Compound  Space group  Functional  Result  measured
Tl3CrBr6  P21/c  r2SCAN+U+rVV10  heat of formation -0.95 eV/atom  -
YV3O9  C2/c  r²SCAN  magnetic moment per atom 0.00 μ_B/atom  -
SrSn(PO4)2  No. 15  r²SCAN  heat of formation -2.58 eV/atom  -
barium tellurite (BaTeO3)  No. 11  HSE  calculated band gap Eg 3.89 eV  optical gap 3.8 eV (from a Tauc plot for direct transitions, at an unstated temperature, by diffuse reflectance, on a powder)